DFT results

formula  space group  system  functional  result  measured
chalcopyrite-type LiPN₂  -  -  derived from diffusion Monte Carlo on cohesion (with LDA's fixed nodes) and from the RPA on formation and cohesion (on r²SCAN's orbitals)  cohesive energy missed by the RPA 0.19 eV atom⁻¹  -
Ba1 Mg1 P2 Sr1  #8  -  DFT-r2SCAN  static k value 15  -
B1 Ge1 Li1 O4  #82  V_{Ge} center  DFT-HSE06  trap level E_t − E_v (1+/0) 2.13 eV; trap depth E_c − E_t (1+/0) 4.65 eV; trap level E_t − E_v (0/1−) 3.57 eV; trap depth E_c − E_t (0/1−) 3.21 eV; trap level E_t − E_v (1−/3−) 3.69 eV; trap depth E_c − E_t (1−/3−) 3.09 eV  -
thiospinel FeRh₂S₄  -  (110) face, terminated by FeRhS₂ over S and, on the other side, terminated by S over Rh  DFT-r2SCAN  mean specific surface energy 1.09 J m⁻²; half the trace of the mean surface stress tensor (tensile positive) 0.3 N/m  -
Al1 Ca2 Ni3 Si4  #115  -  DFT-r2SCAN  absorptive part of the interband relative permittivity at 3 eV 11; absorptive part of the interband relative permittivity at 5 eV 7.2  -
Cd1 Ge2 Na2 S6  #9  -  r²SCAN0  calculated direct gap E_g^dir 4.49 eV  -
Ta1 W4  #87  -  DFT-r2SCAN  mean Ta Bader volume 14.1 Å3; mean W Bader volume 16.8 Å3  -
Ti2VSn  P4/mmm  on the lattice of Ti2TaSn  DFT-PBEsol  ρ_ph(300 K) in the ab plane 64.51 micro-ohm cm; ρ_ph(300 K) along c 66.39 micro-ohm cm; total EPC strength λ 0.698; average distance an electron travels between collisions at 300 K 2.326 nm  -
Ba4 Ge1 S8 Si1  #26  -  r²SCAN and r²SCAN+rVV10  highest polar LO phonon frequency 554 1/cm  -
Ta2Nb2Ru  I4/mmm  -  DFT-r2SCAN  Ta 5d projected DOS at the Fermi level (states/eV per Ta atom) 0.41; Nb 4d projected DOS at the Fermi level (states/eV per Nb atom) 0.57; Ru 4d projected DOS at the Fermi level (states/eV per Ru atom) 0.37  -
Cs3In2Cl6  I4/mmm  -  r²SCAN+rVV10  volume 33 Å³ per atom  -
C32H28N6NiO4  P-1  -  r²SCAN+rVV10  E above hull 264 meV/atom; atomization energy per atom 5.08 eV atom⁻¹; density ρ 1.54 g/cm3  -
Y4CoPd3  P4/mmm  -  DFT-r2SCAN  shortest Y–Co bond length 2.96 Å; shortest Y–Pd bond length 3.00 Å  -
Al1 As2 K1 O7  #2  -  DFT-r2SCAN  single-crystal elastic constant C24 19.3 GPa; single-crystal elastic constant C25 -3.5 GPa; single-crystal elastic constant C26 -20.9 GPa; single-crystal elastic constant C34 14.6 GPa; single-crystal elastic constant C35 -15.4 GPa; single-crystal elastic constant C36 -11.1 GPa  -
double perovskite Sr₂DyNbO₆  -  neutral V_{Nb} center, Nb-rich  DFT-r2SCAN  defect formation enthalpy ΔH_f 16.8 eV  -
Cu1 In1 Sc1 Y1  #216  -  MGGAC  calculated band gap E_g 0.0 eV  -
FeNbF6  Fm-3m  no spin  DFT-PBEsol  volume 15 Å³ per atom  FeNbF6 (R-3): volume 14.92 Å³/atom (diffraction)
Ba5In4Te4S7  Imm2  at 600 K  r²SCAN+rVV10  median group speed of heat-carrying modes in the direction of poorest heat conduction 1.3 km s⁻¹; median relaxation time of heat-carrying phonons along the lowest-κ direction 8.6 ps  -
Al2 Ga1 S6 Sc1  #15  -  DFT-HSE06  calculated direct gap E_g^dir 2.35 eV; calculated band gap in the presence of spin-orbit coupling 2.20 eV  -
O2 Po1 Y2  #139  -  DFT-r2SCAN  volume 20 Å³ per atom  -
ε-indium monoselenide  #187  -  GW (G0W0 from r²SCAN)  calculated band gap E_g 1.4 eV  band gap 1.31 eV (4 K, near-band-edge photoluminescence peak)
As1 Ge3 Te3 Y8  #166  -  r²SCAN+rVV10  per-atom electron population of the occupied Y(4d) states 2.0; per-atom electron population of the occupied Ge(4s) states 1.4; centroid of the occupied Ge 4s PDOS (E_F = 0) -8.22 eV; per-atom electron population of the occupied Ge(4p) states 3.3; centroid of the occupied Ge 4p PDOS (E_F = 0) -1.77 eV; per-atom electron population of the occupied As(4s) states 1.5  -
Bi12 Pt4 Sr1  #204  -  r²SCAN+rVV10  400–700 nm absorption cross section per volume of a sphere in water in the small-particle limit 15 μm²/μm³; 700–1350 nm absorption cross section per volume of a sphere in water in the small-particle limit 4.3 μm²/μm³  -
Pt1 Ta5  #12  -0.75% biaxial strain in the (100) plane  AM05  N(E) within ~0.2 eV of E_F 0.651 states/eV per atom  -